{"formula": "PbBrF", "sg": "P4/nmm", "xc": "HSE06+D3", "volume per atom [Å³/atom]": 21.6, "measured": "volume = 22.10 Å³/atom (diffraction)"}
{"formula": "BaLaAs₂S₆", "sg": "P2₁/c, no. 14", "xc": "r2SCAN+rVV10", "energy above the ground-state hull [meV per atom]": 0.0, "cohesive energy of the solid [eV per atom]": 4.40, "density [g cm⁻³]": 4.17}